Calculated properties

| Crystal | Symmetry | System | Theory | Remark | net spin moment [μB per atom] | experiment |
|---|---|---|---|---|---|---|
| orthorhombic K2TiF5 | Pnma | - | r²SCAN+U | - | 0.12 | - |
| Co3Ni4Pt | P4/mmm | - | DFT (r2SCAN) | - | 1.18 | - |
| tetragonal RbIn8As7Te2 | P-4m2 | - | DFT (r2SCAN) | - | 0.00 | - |
| Ba2CdNpO6 | P21/c | - | r²SCAN+U | - | 0.00 | - |
| tetragonal KCoO2 | P4/nmm | +2% (001) biaxial strain | r²SCAN+rVV10 | not the ground state | 1.00 | - |
| Cs6ReAs4 | P63mc | - | r²SCAN+rVV10 | the magnetic order is undecided | 0.05 | - |
| Ca2MnO4 | I4/mmm | - | DFT (r2SCAN) | - | 0.00 | - |
| Fe2C | P-31m | - | DFT (r2SCAN) | - | 1.32 | Fe2C (χ, C2/c): saturation moment per atom 1.17 μB |
| orthorhombic Cs7O2I3 | Cmmm | - | r²SCAN+rVV10 | - | 0.00 | - |
| Cs2Pb2(CO3)TeF2 | P-6m2 | - | DFT (r2SCAN) | - | 0.00 | - |
| trigonal K2BaMnV2O8 | P-3m1 | - | PBEsol+U | - | 0.36 | - |
| tetragonal CaMnRuGe2 | I-4m2 | - | DFT (r2SCAN) | - | 0.61 | - |
| beta-Mn2V2O7 | - | -2.4% (001) biaxial strain | PBEsol+U | - | 0.91 | - |
| monoclinic YNi3Si2 | C2/m | - | DFT (r2SCAN) | - | 0.05 | - |
| Ba2CrO3Cl | P4/nmm | - | r²SCAN+U | - | 0.00 | - |
| rhombohedral Zn3Ga4 | R-3 | - | DFT (r2SCAN) | - | 0.00 | - |
| HfTiCo2Ir2Zn2 | P-4m2 | - | DFT (r2SCAN) | - | 0.00 | - |
| NpIr2Si2 | P4/nmm | +2.25% uniaxial strain along [001], other dimensions held | hybrid DFT (HSE06) | not the ground state | 0.79 | - |
| orthorhombic K2UCl5 | Pnma | - | r²SCAN+U | - | 0.38 | - |
| rhombohedral MgBe2(PO4)2 | R3 | - | hybrid DFT (HSE06) | - | 0.00 | - |
| Sr2FeO2Cl2 | I4/mmm | - | DFT (PBEsol) | - | 0.47 | - |
| tetragonal LaCo2As2 | I4/mmm | - | DFT (r2SCAN) | - | 0.41 | saturation moment per atom 0.2 μB (single crystal, 2 K, magnetization against field) |
| NiZnP | Pnma | - | r²SCAN+rVV10 | - | 0.00 | - |
| monoclinic InUI6 | C2/m | - | r²SCAN+rVV10 | - | 0.37 | - |
| orthorhombic V12CuGa3 | Pmmm | - | DFT (r2SCAN) | - | 0.00 | - |
| orthorhombic FeCoNi5Pt | Immm | - | DFT (r2SCAN) | - | 1.17 | - |
| Sc2MnRu3Si4 | C222 | - | DFT (LDA) | - | 0.22 | - |
| Ta2V4Ge3N3 | C2/c | - | DFT (r2SCAN) | - | 0.00 | - |
| tetragonal Ce2SnH2 | I4/mmm | - | DFT (r2SCAN) | - | 0.00 | - |
| monoclinic Na2Cu2US4 | C2/m | - | DFT (r2SCAN) | - | 0.00 | - |
| monoclinic MnCoC2 | Pm | - | DFT (PBEsol) | - | 0.57 | - |
| ilmenite MgTiO3 | - | - | r²SCANh | - | 0.00 | - |